Calculated properties

DFT (r2SCAN) run on Ta₂RuRh (space group I4/mmm, #139) (remark: metallic, and in good metals electrons carry most of the heat) finished: K/μ = 4.07, longitudinal wave velocity = 4.81 km s⁻¹, sound velocity v_T (shear mode) = 2.07 km s⁻¹, average sound speed v_avg = 2.34 km s⁻¹, Debye temperature = 278 K, minimum lattice thermal conductivity κ_min = 0.79 W/(m·K)
HSE06 + SOC run on zirconium orthogermanate (space group I4₁/amd, #141), free holes finished: (PF/τ)_max (300 K) = 28 ×10¹⁰ W/(m K² s), (PF/τ)_max (600 K) = 54 ×10¹⁰ W/(m K² s), (PF/τ)_max (900 K) = 65 ×10¹⁰ W/(m K² s)
r²SCAN shifted to the HSE06 gap + SOC run on K3Na2I5 (space group Immm) finished: refractive index in the long-wavelength limit = 1.77, ion-clamped dielectric constant = 3.13, real part of the complex refractive index at 589 nm = 1.81, long-wavelength Δn = 0.003, Δn at 589 nm = 0.003, Abbe number (ν_d) = 25
r²SCAN+rVV10 and r²SCAN run on thallous chloride (space group Cmcm, #63) finished: electron Fröhlich coupling constant = 2.32, stabilisation energy of the electron polaron = 51 meV, polaron effective mass m*_p (electron) = 0.54 m₀, Fröhlich coupling constant α for holes = 2.90, hole-polaron binding energy E_b = 65 meV, polaron-renormalised hole mass = 0.96 m₀
DFT-PBEsol run on BeCdGeS₃O (space group P1, #1), +2% biaxial strain in the (010) plane, other dimensions held finished: min. optical phonon freq. at Γ (imag. as negative) = 81.31 cm⁻¹, direction-averaged optical dielectric constant = 5.881, directionally averaged long-wavelength refractive index = 2.425
DFT (r2SCAN) run on FePd7 (space group Fm-3m), (111) surface, ending in 4 Pd over FePd3 and, on the other side, ending in FePd3 over 4 Pd finished: average surface formation energy = 1.55 J/m², average of the principal surface stresses (mean of both faces, tension positive) = 2.2 N/m
r²SCAN+rVV10, quasi-harmonic to first order run on InSCl (space group Pmmn, #59) finished: α_V/3 at 300 K (r2SCAN) = 17.5 ×10⁻⁶ K⁻¹, linear thermal expansivity α averaged from 300 K to 1000 K using the r2SCAN meta-GGA = 18.1 ×10⁻⁶ K⁻¹, mode-averaged Grüneisen parameter at 300 K calculated with the r²SCAN functional = 0.77, r2SCAN thermal pressure coefficient at 300 K = 1.24 MPa/K
DFT (r2SCAN) run on Mg3HfAu4 (space group P4/mmm) finished: bulk modulus B_0 = 101 GPa
DFT (r2SCAN) run on Pt₂GaSn (space group P2₁/m, #11) finished: unscreened Drude plasma energy = 6.65 eV, minimum principal-axis bare plasma energy ħω_p,min = 5.43 eV, lowest bulk plasmon energy = 14.54 eV, localised surface plasmon Q factor (−ε_1/ε_2) for 633 nm light = 0.49, fraction of incident sunlight absorbed by an opaque specimen = 36 %, light transmittance τ_v of a 10 nm layer = 36 %
DFT (r2SCAN) run on HfTiRh₂Bi₂ (space group Pm, #6) finished: CBM effective mass = 2.50 m₀
DFT (r2SCAN) run on GaAl₆BN₈ (space group P-4m2, #115), +2% biaxial strain in the (001) plane (remark: without LO-TO splitting) finished: highest optical phonon frequency at Γ = 830 cm⁻¹
hybrid DFT (HSE06) run on Ti₂Si₂O₇ (space group C2/m, #12) finished: maximum local magnetic moment = 0.71 μB, J_s = 0.00 T, energy advantage of parallel spin alignment over the best alternative arrangement = -6 meV per magnetic atom
DFT-PBEsol run on V2CrH6 (space group Immm) finished: net spin moment = 0.00 Bohr magnetons per atom
HSE06 + SOC run on CaSn₅Te₆ (space group C2/m, #12) finished: intrinsic electrical conductivity divided by the relaxation time at 300 K = 3.1e-05 ×10¹⁸ per Ω m s, intrinsic electrical conductivity divided by the relaxation time at 600 K = 0.019 ×10¹⁸ per Ω m s, intrinsic electrical conductivity divided by the relaxation time at 900 K = 0.27 ×10¹⁸ per Ω m s
hybrid DFT (HSE06) run on ScNbN₂ (space group P6₃/mmc, #194) finished: calculated min. direct gap = 0.43 eV
HSE06 + SOC run on NaBeSb (space group P6₃/mmc, #194) finished: intrinsic electrical conductivity divided by the relaxation time at 900 K = 0.0055 ×10¹⁸ per Ω m s
DFT (r2SCAN) run on Rb3Mg2SnF9 (space group P-3m1) finished: nearest-neighbour Mg–F distance = 1.99 Å, nearest-neighbour Sn–F distance = 2.35 Å, nearest-neighbour Rb–F distance = 2.95 Å
DFT (r2SCAN) run on SnPO₄ (space group P2₁/c, #14), 119Sn Mössbauer resonance finished: average isomer shift relative to CaSnO₃ or SnO₂ = 1.84 mm/s
DFT (r2SCAN) run on NiAu₅Zn₄ (space group P4/mmm, #123) finished: density of states at the Fermi level with spin-orbit coupling = 0.33 per eV per atom
DFT (r2SCAN) run on Ba₂Ca₃Pd₂ (space group C2/m, #12) finished: elastic tensor component C46 = -2.3 GPa
DFT (r2SCAN) run on Ca2(BO3)Cl (space group P21/c) finished: electron effective mass at 2° from the normal to the bc plane = 0.44 m₀, effective electron mass m*_e (⊥ to that direction) = 0.56 m₀
r²SCAN+rVV10 run on a-SnO₂-MgO-ZrO₂-ZnO (molar ratio 42:30:20:8) (remark: a learned potential made the glass) finished: mean Z*_Mg = 2.14 e, mean Z*_O = -2.13 e, mean Z*_Sn = 3.97 e, mean Z*_Zn = 2.20 e, mean Z*_Zr = 4.85 e
WC run on NbW₄Mo (space group C2/m, #12), +3% uniaxial strain along [010] finished: electronic density of states near the Fermi level (within about 0.2 eV) = 0.405 states/eV per atom, strain energy = 14.46 meV per atom, σ (uniaxial, tension positive) = 9.646 GPa
r²SCAN shifted to the HSE06 gap run on CuInPuS₃ (space group Cmcm, #63) finished: calculated excess of the optical onset over the energy gap = 0.69 eV, threshold energy for direct absorption of 10 per micrometer = 1.41 eV, direct optical absorption coefficient α at λ = 589 nm = 24 per μm, ideal solar cell efficiency η (thickness L = 0.5 μm, direct absorption) = 10.8 %
r²SCAN+rVV10 run on SrP (space group P-62m, #189) finished: percent change in lattice parameter a per 1% change in volume = 0.33, per cent change in c-axis length for a unit-cell volume change of 1 per cent = 0.34
HSE06+D3 run on Tl₂PbTe₂ (space group R-3m, #166) finished: calculated min. direct gap = 0.84 eV, bandgap calculated with spin–orbit coupling (SOC) = 0.05 eV, density = 8.81 g/cm3, E_hull (compound itself excluded from the hull) = 36 meV per atom
DFT (r2SCAN) run on alpha-stannous sulfide (space group Pnma, #62), +1.5% biaxial strain in the (001) plane finished: V/N = 25.8 Å³ per atom; vs measured: unstrained SnS (Pnma): volume = 24.19 Å³/atom (diffraction)
DFT (r2SCAN) run on In₆MoO₁₂ (space group R-3, #148) finished: bulk modulus B_0 = 172 GPa
r²SCAN+rVV10 run on Sr2CeHfAs4 (space group P2/m) finished: V_zz at the Hf nucleus = -4.91 ×10²¹ V/m², asymmetry parameter η of the Hf EFG tensor = 0.05, absolute value of eQV_zz/h at the hafnium nucleus = 400 MHz, max. NQR freq. (Hf) = 85.8 MHz
DFT (r2SCAN) run on YMoN₃ (space group Ama2, #40) finished: E_f = -1.08 eV per atom
DD-RSH-CAM run on Ba4B2ON4 (space group Cmce), K on Ba's site, site 8f at 0 0.19 0.31 (remark: further charges may be stable) finished: acceptor ionization energy (0/−) = 0.95 eV, acceptor level (0/−) below E_c = 3.96 eV
DFT (r2SCAN) run on Mg₂Pd₄GaSn (space group R-3m, #166) finished: DOS at E_F = 0.29 per eV per atom